Simulation summary

1. Pd2Rh2Ni5 [P-1]: r2SCAN ħω_p 4.91 eV, √⟨v_F²⟩ 3.37 ×10⁵ m/s, electrical resistivity times electron MFP 8.87 ×10⁻¹⁶ Ω m², lowest Drude plasma frequency 4.68 eV, maximum Drude plasma frequency 5.15 eV, ρλ product along the best axis 8.35 ×10⁻¹⁶ Ω m²
2. FeNi5Pd6 [P2/m]: r2SCAN ħω_p 5.54 eV, √⟨v_F²⟩ 3.95 ×10⁵ m/s, electrical resistivity times electron MFP 9.50 ×10⁻¹⁶ Ω m², lowest Drude plasma frequency 5.41 eV, maximum Drude plasma frequency 5.63 eV, ρλ product along the best axis 8.83 ×10⁻¹⁶ Ω m²
3. Bi2NiRhO6 [P21/c]: r2SCAN+U ħω_p 1.35 eV, √⟨v_F²⟩ 1.97 ×10⁵ m/s, electrical resistivity times electron MFP 56.0 ×10⁻¹⁶ Ω m², lowest Drude plasma frequency 1.06 eV, maximum Drude plasma frequency 1.57 eV, ρλ product along the best axis 42.9 ×10⁻¹⁶ Ω m²
4. RuIrGaAl [F-43m]: r2SCAN ħω_p 6.65 eV, √⟨v_F²⟩ 9.77 ×10⁵ m/s, electrical resistivity times electron MFP 10.9 ×10⁻¹⁶ Ω m²
5. TaB2 (tantalum diboride) [I4_1/amd]: r2SCAN ħω_p 8.67 eV, √⟨v_F²⟩ 9.35 ×10⁵ m/s, electrical resistivity times electron MFP 6.32 ×10⁻¹⁶ Ω m², lowest Drude plasma frequency 8.28 eV, maximum Drude plasma frequency 8.86 eV, ρλ product along the best axis 6.07 ×10⁻¹⁶ Ω m²
6. In3ScLa4 [I4/mmm]: r2SCAN ħω_p 2.46 eV, √⟨v_F²⟩ 2.93 ×10⁵ m/s, electrical resistivity times electron MFP 26.6 ×10⁻¹⁶ Ω m², lowest Drude plasma frequency 1.23 eV, maximum Drude plasma frequency 2.89 eV, ρλ product along the best axis 20.0 ×10⁻¹⁶ Ω m²
7. Ni6GaGe [P4/mmm]: r2SCAN ħω_p 2.60 eV, √⟨v_F²⟩ 2.07 ×10⁵ m/s, electrical resistivity times electron MFP 18.2 ×10⁻¹⁶ Ω m², lowest Drude plasma frequency 2.50 eV, maximum Drude plasma frequency 2.65 eV, ρλ product along the best axis 17.7 ×10⁻¹⁶ Ω m²
8. 3R-NbSe2 [R3m]: r2SCAN+rVV10 ħω_p 1.42 eV, √⟨v_F²⟩ 2.08 ×10⁵ m/s, electrical resistivity times electron MFP 62.6 ×10⁻¹⁶ Ω m², lowest Drude plasma frequency 1.01 eV, maximum Drude plasma frequency 1.59 eV, ρλ product along the best axis 47.9 ×10⁻¹⁶ Ω m² [observed: NbSe2 (P63/mmc): plasma energy = 1.21 eV (along c, conductivity sum rule to 8)]